Simulation summary

formula; symmetry; system; theory; remark; result; expt.
Mg2MnRhAs2; No. 72; -; r²SCAN; -; "magnitude of CQ(Mn) 10.9 MHz; highest ν_NQR(Mn) 3.15 MHz; EFG Vzz (Rh) -1.94 ×10²¹ V/m²; asymmetry parameter of the electric field gradient at Rh 0.99; EFG Vzz (As) -9.42 ×10²¹ V/m²; asymmetry parameter of the electric field gradient at As 0.09"; -
Ca2PtCu3Sn4; No. 115; -; r²SCAN; -; "Re εr at 633 nm wavelength -8.9; imaginary relative permittivity (2nk) at 633 nm 9.9"; -
CaLa4Cu6S10; P-1; holes; r2SCAN+SOC; -; "Seebeck coefficient at 900 K and a carrier concentration of 1e+18 cm⁻³ 702 uV/K; Seebeck coefficient at 900 K and a carrier concentration of 1e+19 cm⁻³ 504 uV/K; Seebeck coefficient at 900 K and a carrier concentration of 1e+20 cm⁻³ 309 uV/K; Seebeck coefficient at 900 K and a carrier concentration of 1e+21 cm⁻³ 132 uV/K"; -
U2Ru2Sn; No. 127; -; HSE06; -; N(E) within ~0.4 eV of EF 0.769 states/eV per atom; -
TiRu6Rh; No. 225; -; PET-OMat-S (machine-learned potential); -; E_f -0.1 eV atom⁻¹; -
YRhAl; No. 62; -; r²SCAN; -; "absorption cross section per unit volume of a small sphere in water from 400 to 700 nm 16 μm²/μm³; absorption cross section per unit volume of a small sphere in water from 700 to 1350 nm 5.4 μm²/μm³"; -
TlCuPaSe4; No. 11; -; r2SCAN+rVV10; -; D(EF) 0.13 per eV per atom; -
TaS2; No. 166; Ga-for-Ta substitution, 1 out of 8; PET-MAD-S 1.6 (machine-learned potential); doubtful: it includes the strain energy of another functional's geometry; energy of substitution 2.1 eV; -
Sc2CuAl8; No. 123; -; r²SCAN; -; "Sc 3d partial density of states at the Fermi level per eV per Sc atom 0.59; Cu 3d partial density of states at the Fermi level per eV per Cu atom 0.11; Al 3p partial density of states at the Fermi level per eV per Al atom 0.24"; -
hP12-WB2; P63/mmc; -; r²SCAN; -; "W 5d partial density of states at the Fermi level per eV per W atom 0.59; B 2p partial density of states at the Fermi level per eV per B atom 0.065"; -
RhCu8Zn6; R-3; -; r²SCAN; -; "spectral width of the hyperbolic regime 0.00 eV; average interband dielectric loss factor ε″ over the 800–2500 nm band 45"; -
MnFe2Al3; No. 123; -; rev-vdW-DF2; -; lowest Γ-point phonon frequency excluding acoustic modes (imaginary reported as negative) 168.0 1/cm; -
ordered BaMg0.5Zn0.5; No. 123; -; r²SCAN; -; "wavelength at the reflectance minimum 690 nm; R at the reflectance dip 46 %"; -
V4In3; No. 191; -; MS0; "not the ground state; doubtful"; N(E) within ~0.2 eV of EF 0.966 states/eV per atom; -
L21 Co2TiGa; -; -; MACE-MPA-0 (a learned potential that was trained on PBE), at its own relaxed structure and not DFT's; -; E_f -0.5 eV atom⁻¹; formation enthalpy = -216.8 kJ/mol, or -0.5617 eV/atom (powder, 298 K, high-temperature direct synthesis calorimetry)
KFeF6; No. 148; -; PET-OMat-S (machine-learned potential); -; cell volume per atom 15 Å³ per atom; -